DFT results

DFT-r2SCAN gives Hf₄Ir₃Cu (Pmm2) a resistivity–mean free path product along the worst axis of 22.7 ×10⁻¹⁶ Ω m².
DFT-r2SCAN predicts that V₂RhIr (Amm2) has an elastic constant C44 of 114 GPa, an elastic constant C55 of 160 GPa and an elastic constant C66 of 77.2 GPa.
PET-OMat (a learned potential that was trained on PBE), at its own relaxed structure and not DFT's predicts that YAu₂ (I4/mmm) has a ΔE_f of -0.89 eV atom⁻¹. In experiments on it, the formation enthalpy is -253.8 kJ/mol (high-temperature direct synthesis calorimetry).
Meep, on r2SCAN predicts that Sc₃Ru₂Au (P4/mmm) has an extinction ratio of the wire grid at 365 nm of 31.8 dB and a wire-grid transmittance T at λ = 365 nm of 64 %.
HSEsol gives a (100)-oriented film of Nb₂In₅ (about 10 Å thick, with Ga for the outermost In) a work function φ of 4.03 eV.
DFT-r2SCAN gives the (0001) Mn₃Pt surface (P6₃/mmc) a work function φ of 4.54 eV.
r2SCAN+U gives CaFe2Sb2(PO4)6 (R-3) an rms atomic displacement of calcium per Cartesian direction at 298 K of 0.115 Å, an rms atomic displacement of iron per Cartesian direction at 298 K of 0.071 Å, an rms atomic displacement of antimony per Cartesian direction at 298 K of 0.062 Å, an rms atomic displacement of phosphorus per Cartesian direction at 298 K of 0.066 Å and an rms atomic displacement of oxygen per Cartesian direction at 298 K of 0.098 Å.
DFT-r2SCAN gives ZrRuSi (P-62m) a reflectance at a wavelength of 450 nm of 52 %, a reflectance at a wavelength of 550 nm of 54 %, a reflectance at a wavelength of 633 nm of 54 % and a reflectance at a wavelength of 650 nm of 54 %.